{"compound": "KMnTe₃Tm", "space_group": "Cmcm", "method": "r²SCAN+rVV10", "EFG V_zz (K) [×10²¹ V/m²]": 0.156, "potassium electric field gradient (EFG) asymmetry parameter": 0.91, "K quadrupolar coupling magnitude [MHz]": 0.227, "K NQR frequency ν_NQR (highest line) [MHz]": 0.128, "EFG V_zz (Mn) [×10²¹ V/m²]": -2.17, "manganese electric field gradient (EFG) asymmetry parameter": 0.50}
{"compound": "Co₂Sn₃", "space_group": "P3̄m1", "method": "PBEsol", "lowest optical phonon frequency at Γ (imaginary shown as negative) [cm⁻¹]": 105.1}
{"compound": "AlGe₂La₂", "space_group": "C2/c", "method": "r2SCAN", "bulk modulus B_0 [GPa]": 71}
{"compound": "copper selenophosphate", "space_group": "I4̄2m", "method": "r2SCAN", "modulus of rigidity (G) [GPa]": 30.2, "modulus of elasticity [GPa]": 79.6, "Poisson's ratio ν": 0.32, "crystal density [g/cc]": 5.46, "bulk modulus under hydrostatic loading [GPa]": 72.3, "universal anisotropy index A^U": 0.84}
{"compound": "CuGaO2", "space_group": "C2/m", "method": "PET-OMAD-S (machine-learned potential)", "volume per atom [A^3/atom]": 10.9, "experiment": "CuGaO2 (R-3m): volume = 11.32 Å³/atom (diffraction)"}
{"compound": "Sr2CeIrO6", "space_group": "P21/c", "method": "HSE06", "calculated E_g^dir [eV]": 1.33, "experiment": "band gap = 0.3 eV (activation fit to high-temperature resistivity)"}
{"compound": "BaPdRhSn₂", "space_group": "I4̄m2", "method": "r2SCAN", "absorptive part of the interband relative permittivity at 0.5 eV": 42, "absorptive part of the interband relative permittivity at 0.75 eV": 23, "absorptive part of the interband relative permittivity at 1 eV": 15, "absorptive part of the interband relative permittivity at 1.25 eV": 14, "absorptive part of the interband relative permittivity at 1.5 eV": 10, "absorptive part of the interband relative permittivity at 2 eV": 7.8}
{"compound": "Cl₉Cs₃Mn₂Pb", "space_group": "P3̄m1", "method": "HSE06", "size of the largest magnetic moment inside any manganese atomic sphere [μB]": 4.47}
{"compound": "KPbTiCl6", "space_group": "Cc", "method": "r²SCAN+U+rVV10", "⟨q_Bader⟩(K) [e]": 0.88, "⟨q_Bader⟩(Pb) [e]": 1.35, "⟨q_Bader⟩(Ti) [e]": 1.92, "⟨q_Bader⟩(Cl) [e]": -0.69}
{"compound": "C₁₁H₅AuCl₂F₅N", "space_group": "P1̄", "method": "r²SCAN+rVV10", "m_e* along b [m_e]": 0.33, "effective mass of electrons at an angle of 13° to the normal of the (100) plane [m_e]": 18, "effective mass of electrons along the ab-plane normal [m_e]": 26}
{"compound": "Y4RuRh", "space_group": "C2/c", "method": "r2SCAN", "bulk modulus B_0 [GPa]": 62}
{"compound": "SrY5Te6", "space_group": "C2/m", "method": "r²SCAN+rVV10", "mean atoms-in-molecules (AIM) basin volume for Sr [Å3]": 19.0, "mean atoms-in-molecules (AIM) basin volume for Y [Å3]": 17.6, "mean atoms-in-molecules (AIM) basin volume for Te [Å3]": 42.0}
{"compound": "ordered Cd₀.₂Mg₀.₄Zn₀.₄Se", "space_group": "R3m", "method": "HSE06", "conduction-band effective mass [m_e]": 0.15}
{"compound": "B₂CaO₆Sr₂", "space_group": "C2/m", "system": "at 600 K", "method": "r2SCAN", "κ_L,a [W m⁻¹ K⁻¹]": 2.1, "lattice contribution to the b-axis thermal conductivity [W m⁻¹ K⁻¹]": 1.4, "κ_L,c [W m⁻¹ K⁻¹]": 1.6}
{"compound": "K2SiS3", "space_group": "C2/m", "method": "PBEsol", "calculated VBM–CBM gap [eV]": 2.64}
{"compound": "chalcopyrite CuGaSe2", "space_group": "I-42d", "system": "N on Se's site, in the growth that favours it most", "method": "r²SCAN with HSE06 band edges", "defect formation energy at mid-gap [eV]": 1.89}